formula	value (experimental) [J/mol]
BaTiO3 (Pm-3m, 183 K): Latent heat of the orthorhombic to rhombohedral (R3m) transition of BaTiO3 at 183 K, only the last of the three steps from cubic to R3m on cooling; high end of the compiled experimental range 33-60 J/mol; positive means R3m has the lower enthalpy	60
BaTiO3 (R3m, 165 K): Enthalpy absorbed on heating through the rhombohedral-to-orthorhombic ferroelectric transition when 5% of the Ba is replaced by Pb (Ba0.95Pb0.05TiO3, peak at 165 K). Pb-free BaTiO3 in the same study gave 37 J/mol (peak at 206 K), so Pb raises it	50
Sr (Fm-3m, 816 K): Enthalpy of the fcc to bcc transition of Sr at ambient pressure and about 816 K, H(bcc) minus H(fcc); positive means heat is absorbed on forming bcc (uncertainty 230 J/mol)	837
C (P63/mmc, 298.16 K): Enthalpy of the transition from hexagonal graphite to cubic diamond at 298.16 K and ambient pressure, H(diamond) minus H(graphite), per mole of carbon atoms; positive means diamond lies higher (uncertainty 85 J/mol)	1896
CaTiO3 (Pnma, powder): Approximate upper bound on the latent heat absorbed on heating at each of the orthorhombic (Pnma) to tetragonal (I4/mcm) transition near 1520 K and the tetragonal to cubic (Pm-3m) transition near 1625 K, per mole of CaTiO3 (endothermic peaks of about this size or less; large experimental error)	300
SiO2 (P3121, powder, 844 K): Enthalpy of the change from trigonal alpha-quartz (P3121/P3221) to hexagonal beta-quartz (P6222/P6422) at 844 K, per mole of SiO2; positive means heat is absorbed going from alpha to beta. It is the step between smooth heat-capacity fits for the two phases, so it leaves out the gradual excess heat taken up well below the transition	625
BaTiO3 (Amm2, powder, 165 K): Enthalpy of the rhombohedral-to-orthorhombic transition (heat absorbed on heating, at 165 K) of BaTiO3 with 5% of the Ba replaced by Pb; Pb raises it from the 37 J/mol measured for undoped BaTiO3 in the same work	50
NiS (P63/mmc, powder, 340 K): Enthalpy change when metastable metallic NiAs-type NiS (P63/mmc) transforms to millerite (R3m) at 340 K, H(millerite) minus H(NiAs-type), per mole of NiS; negative means millerite lies lower	-5800